Calculated properties

Crystal & Symmetry & experiment & Method & Result \\
\hline
C$_{11}$H$_{11}$IN$_{2}$O$_{2}$ & P$\bar{1}$ & - & HSE06 & calculated minimum vertical gap between the valence and conduction bands 2.74 eV; calculated SOC-corrected band gap 2.67 eV; calculated spin-orbit-corrected direct band-gap energy 2.72 eV \\
HfGe(BO$_{3}$)$_{2}$ & R$\bar{3}$ & - & HSE06 & calculated minimum vertical gap between the valence and conduction bands 5.05 eV; calculated SOC-corrected band gap 4.94 eV; calculated spin-orbit-corrected direct band-gap energy 5.03 eV \\
orthorhombic Mo$_{5}$TeO$_{16}$ & - & - & HSE06 & calculated minimum vertical gap between the valence and conduction bands 0.63 eV; calculated SOC-corrected band gap 0.60 eV \\
SrCoIrO$_{6}$ & P312 & - & HSE06 & calculated minimum vertical gap between the valence and conduction bands 0.96 eV \\
Na$_{4}$NiGe$_{4}$O$_{6}$ & F$\bar{4}$3m & - & r2SCAN & calculated minimum vertical gap between the valence and conduction bands 0.26 eV \\
RbNaAgBi & P21/m & - & r2SCAN+rVV10 & calculated minimum vertical gap between the valence and conduction bands 1.21 eV; calculated SOC-corrected band gap 0.61 eV \\
GeSeBr & C2/m & - & HSE06 & calculated minimum vertical gap between the valence and conduction bands 2.25 eV; calculated SOC-corrected band gap 2.20 eV \\
TlCuScCl$_{6}$ & C2 & - & HSE06 & calculated minimum vertical gap between the valence and conduction bands 2.39 eV; calculated SOC-corrected band gap 2.31 eV \\
CaPb$_{2}$SnBr$_{8}$ & P2/m & - & HSE06 & calculated minimum vertical gap between the valence and conduction bands 3.47 eV; calculated SOC-corrected band gap 2.58 eV; calculated spin-orbit-corrected direct band-gap energy 2.93 eV \\
sulvanite Cu3NbTe4 & P-43m & - & HSE06 & calculated minimum vertical gap between the valence and conduction bands 2.01 eV; calculated SOC-corrected band gap 1.41 eV \\
cubic perovskite CsCaBr3 & Pm-3m & - & HSE06 & calculated minimum vertical gap between the valence and conduction bands 5.97 eV; calculated SOC-corrected band gap 5.61 eV \\
Na$_{3}$BeH$_{5}$ & I4/mcm & - & HSE06 & calculated minimum vertical gap between the valence and conduction bands 5.63 eV \\
rhombohedral V$_{2}$O$_{3}$ & - & density = 4.87 g/cm³ (293 K); V2O3 (monoclinic, antiferromagnetic insulator, C2/c): band gap = 0.75 eV (single crystal, optical conductivity) & HSE06 & calculated minimum vertical gap between the valence and conduction bands 2.15 eV; mass density 4.95 g cm⁻³; formation energy ΔE$_{cp}$ relative to the most competing phases 7 meV/atom \\
Ag6Mo10O33 & P-1 & - & r2SCAN0 & calculated minimum vertical gap between the valence and conduction bands 4.37 eV \\
C$_{15}$H$_{16}$AlN$_{3}$O & P$\bar{1}$ & - & HSE06 & calculated minimum vertical gap between the valence and conduction bands 3.06 eV; calculated SOC-corrected band gap 3.02 eV \\
Na$_{2}$YIO$_{6}$ & P2$_{1}$/c & - & r2SCAN & calculated minimum vertical gap between the valence and conduction bands 3.49 eV; calculated SOC-corrected band gap 3.49 eV \\